{"compound": "Ca2Ni3Sn", "space_group": "P63/mmc", "method": "r2SCAN", "volume [Å³/atom]": 17.5}
{"compound": "SrZnH", "space_group": "Cmcm", "method": "r2SCAN+rVV10", "volume [Å³/atom]": 21.4}
{"compound": "TiNbC2", "space_group": "P4/mmm", "method": "PBEsol", "volume [Å³/atom]": 10.5}
{"compound": "gamma2′-AuCd", "method": "LDA", "volume [Å³/atom]": 17.6, "measured": "volume = 18.27 Å³/atom (diffraction)"}
{"compound": "zinc-blende ZnSe", "space_group": "F-43m", "system": "-0.8% uniaxial strain along [001]", "method": "r2SCAN", "volume [Å³/atom]": 22.7, "measured": "unstrained ZnSe (F-43m): volume = 22.76 Å³/atom (diffraction)"}
{"compound": "CsKCoO3", "space_group": "P21/m", "method": "r2SCAN+U", "volume [Å³/atom]": 20.0}
{"compound": "alpha-Ti", "space_group": "P63/mmc", "method": "PBE", "volume [Å³/atom]": 17.4, "measured": "volume = 17.64 Å³/atom (diffraction)"}
{"compound": "TaBeB2", "space_group": "Pnma", "method": "r2SCAN", "volume [Å³/atom]": 8.9}
{"compound": "RbBO2", "space_group": "R-3m", "method": "r2SCAN", "volume [Å³/atom]": 21.9, "measured": "RbBO2 (R-3c): volume = 16.12 Å³/atom (293 K, diffraction)"}
{"compound": "LiCuZr4Sb6", "space_group": "I-42m", "system": "uniaxially strained by -2% along [110]", "method": "PBEsol", "volume [Å³/atom]": 21.6}
{"compound": "TaWAl6", "space_group": "Cmmm", "method": "PW91", "volume [Å³/atom]": 15.6}
{"compound": "AgInS2", "space_group": "R-3m", "method": "PBEsol", "volume [Å³/atom]": 19.2, "measured": "volume = 19.76 Å³/atom (diffraction)"}
{"compound": "Mo2Sn9S4", "space_group": "P-3m1", "method": "r2SCAN+rVV10", "volume [Å³/atom]": 23.4}
{"compound": "MgAlSiN3", "space_group": "P21", "method": "HSE06", "volume [Å³/atom]": 10.5}
{"compound": "LiHF2", "space_group": "I-42d", "method": "PBE", "volume [Å³/atom]": 11.2}
{"compound": "W2CoCu", "space_group": "P4/mmm", "method": "PBEsol", "volume [Å³/atom]": 13.2}
{"compound": "LiYVO4", "space_group": "P4/nmm", "method": "r2SCAN+U", "volume [Å³/atom]": 11.0}
{"compound": "Ag4CTe6O", "space_group": "P-62m", "method": "PBE", "volume [Å³/atom]": 24.9}
{"compound": "Zr5GeSb3", "space_group": "P63/mcm", "method": "PBE", "volume [Å³/atom]": 21.3}
{"compound": "NaPdTe", "space_group": "P4/nmm", "method": "r2SCAN", "volume [Å³/atom]": 23.2}
{"compound": "MgIrSn4", "space_group": "P4/nbm", "method": "r2SCAN", "volume [Å³/atom]": 21.9}
{"compound": "MgScInC2", "space_group": "P-4m2", "method": "PET-OMat-S (machine-learned potential)", "volume [Å³/atom]": 16.4}
{"compound": "Au3InCl6", "space_group": "R-3", "method": "HSEsol", "volume [Å³/atom]": 25.2}
{"compound": "KNaAl2S4", "space_group": "I422", "method": "HSEsol", "volume [Å³/atom]": 21.0}
{"compound": "YAlN2", "space_group": "P3m1", "method": "MACE-MPA-0 (machine-learned potential)", "volume [Å³/atom]": 14.4}
{"compound": "AgInOS", "space_group": "P3m1", "method": "PBEsol", "volume [Å³/atom]": 19.2}
{"compound": "Al(OH)F2", "space_group": "I4122", "method": "PBE", "volume [Å³/atom]": 12.2}
{"compound": "Sb2Te3", "space_group": "Cmcm", "method": "rev-vdW-DF2", "volume [Å³/atom]": 30.2, "measured": "Sb2Te3 (R-3m): volume = 31.97 Å³/atom (302 K, diffraction)"}
{"compound": "MnIrB2P2", "space_group": "P1", "method": "PET-OMat-S (machine-learned potential)", "remark": "doubtful: this method may have relaxed the cell to another structure than the given one", "volume [Å³/atom]": 11.3}
{"compound": "KInCl", "space_group": "P4/nmm", "method": "r2SCAN+rVV10", "volume [Å³/atom]": 31.3}
{"compound": "Be10P2Se7", "space_group": "I-4m2", "method": "r2SCAN+rVV10", "volume [Å³/atom]": 16.0}
{"compound": "W2O5Cl2", "space_group": "C2/m", "method": "optB86b-vdW", "volume [Å³/atom]": 17.9}